DFT results

- CdAl4Sb4S (space group R3m), Er on Cd's site, in the growth that favours it most: r2SCAN+rVV10 with HSE06 band edges (remark: further charges may be stable) energy of defect formation with the Fermi level at the gap centre 1.41 eV
- Na2SrPuBr8 (space group No. 10): r2SCAN+rVV10 magnetization M 0.00 μB/atom
- tetragonal TaTe4(110)/rhombohedral SrCN2(01-12), lattice match 2: r2SCAN+rVV10 with HSE06 band edges (remark: this method failed a lab check: a barrier's change between two metals on one substrate) n-SBH 3.39 eV, p-SBH 1.02 eV
- ZrNi5 (space group No. 65), +1.6% [010] uniaxial strain: r2SCAN+SOC calculated E_gap 0.00 eV [observed: unstrained ZrNi5 (AuBe5 type, F-43m): band gap 0 eV (a metal, no gap)]
- Na5Dy4Si4O16F (space group No. 82), temperature: 300 K: r²SCAN phonon thermal conductivity 1.7 W/m·K, κ_lat without phonon-isotope scattering 1.7 W/m·K, lattice thermal conductivity at a grain size of 100 nm 1.5 W/m·K, thermal diffusivity of the lattice 0.67 mm²/s, C_V per unit volume 2.56 MJ/(m³ K)
- dilanthanum triselenide (space group No. 167): DD-RSH-CAM calculated E_gap 3.51 eV [observed: La2Se3 (I-43d): band gap 2.3 eV]
- Cr3Pt5 (space group No. 123), with the lattice vectors of V3Pt5: r²SCAN mean nearest-neighbour distance 2.667 Å, average Cr-site bond length (12 nearest neighbors) 2.691 Å
- CaGa2 (space group No. 194): r²SCAN plasma frequency ω_p 1.94 eV, rms band velocity at the Fermi level 5.83 ×10⁵ m/s, resistivity–mean free path product (ρλ) 81.3 ×10⁻¹⁶ Ω m², ħω_p,min 1.47 eV, ω_p,max 2.13 eV, ρλ along the most favorable axis 68.3 ×10⁻¹⁶ Ω m²
- Cr3Fe (space group No. 63): PBEsol density of states within about 0.2 eV of the Fermi energy 1.151 states/eV per atom, spin polarization near E_F 50.87 %, maximum spin magnetic moment on a single atom 1.039 Bohr magnetons
- sodium iodide (space group No. 225), temperature: 300 K: r2SCAN+rVV10 phonon thermal conductivity 2.2 W/m·K, κ_lat without phonon-isotope scattering 2.2 W/m·K, lattice thermal conductivity at a grain size of 100 nm 1.5 W/m·K, thermal diffusivity of the lattice 1.7 mm²/s, C_V per unit volume 1.24 MJ/(m³ K), heat-capacity-weighted anharmonic linewidth-to-frequency ratio in percent 7.6 [observed: thermal conductivity 1.8 W/(m K) (300 K)]
- ZnAl10O16 (space group No. 160), In_Zn: r2SCAN with HSE06 band edges donor level (1+/0) above E_v 5.58 eV, donor ionization energy (1+/0) 0.82 eV, acceptor ionization energy (0/1-) 6.10 eV, acceptor level (0/1-) below E_c 0.30 eV
- SrCaCuGa (space group No. 38): r²SCAN atomic volume 27.5 Å³ per atom
- C12H9Br3N2Zn (space group P-1): r2SCAN with spin–orbit coupling r²SCAN bandgap including SOC 2.07 eV
- ordered ZnSiAs1.5P0.5 (space group No. 5): r²SCAN c_V(298 K) 0.398 J g⁻¹ K⁻¹
- Rb2Pa2S5 (space group Cmce): r2SCAN+rVV10 shifted to the HSE06 gap calculated onset–gap separation (E_onset − E_gap) 0.01 eV, optical absorption edge at 10 μm⁻¹ (direct transitions only) 0.80 eV, α_direct at λ = 589 nm 5.0 per μm, maximum theoretical PV efficiency for a 0.5-micrometer-thick absorber (direct absorption only) 24.6 %
- VPt5 (space group Cmmm): HSE06 calculated E_gap 0.00 eV
- Ba2BiInTe5 (space group No. 36): r2SCAN shifted to the HSE06 gap with spin–orbit coupling a-axis refractive index at 589 nm 3.60, n (E ∥ b, λ = 589 nm) 3.63, real part of the refractive index for E ∥ c at 589 nm 3.84
- BaY2Te4 (space group No. 62), Te_i: r2SCAN+rVV10 with HSE06 band edges (remark: further charges may be stable) ZPL (h⁺ capture at q = -2) 1.25 eV, lattice relaxation energy for hole capture by the -2 charge state 0.66 eV, free-to-bound emission peak (radiative hole capture, initial q = -2) 0.59 eV, 300 K emission peak width (FWHM) for capture of a VBM hole by the -2 charge state 0.44 eV
- Li2CuO2F (space group No. 12): r²SCAN ΔE_f -1.88 eV per atom
- lanthanum ditelluride (space group No. 28): r2SCAN with spin–orbit coupling (remark: The undoped crystal's own electrons and holes change the coefficient by 10 μV/K or more up to 10²⁰ per cm³ at 300 K, up to 10²⁰ at 600 K and up to 10²⁰ at 900 K, and the second set's often at heavier doping and lower temperature too. Those values hang on the overlap, and on giving electrons and holes the same relaxation time. r2SCAN can close a real gap. HSE06 gives these bands no gap) thermopower of the undoped material at 300 K assuming DOS-proportional scattering 90 uV/K, thermopower of the undoped material at 600 K assuming DOS-proportional scattering 108 uV/K, thermopower of the undoped material at 900 K assuming DOS-proportional scattering 104 uV/K
- Gd2Ir2Cu (space group No. 71): r²SCAN density of states at the Fermi energy including spin-orbit interaction 0.62 per eV per atom
- NiAlPSe (space group No. 160): LDA lowest Γ-point phonon frequency excluding acoustic modes (imaginary reported as negative) 74.84 cm-1
- Ca2Cu4Ga3Sn (space group No. 115): r²SCAN mass density 6.01 g/cm3
- Li2Ca5F12 (space group C2/m): r²SCAN closest Li–F contact distance 1.93 Å, closest Ca–F contact distance 2.19 Å